DFT results

Within r2SCAN, stannite-type Cu2GeHgS4 is found to have a volume of 19.9 Å³/atom. When Cu2GeHgS4 (I-42m) is measured, the volume is 19.84 Å³/atom (diffraction). Cs2F6NNa [Fm-3m, cubic] (at 6 GPa) was studied in r2SCAN, where its volume equals 14.1 Å³/atom. Within r²SCAN+rVV10, BrCs2I5Tc [I4mm, tetragonal] is found to have a volume of 40.0 Å³/atom. Br2CdCl2K2 [C2/m, monoclinic] (-0.75% biaxial strain in the (001) plane) was studied in MS0, where its volume equals 30.9 Å³/atom.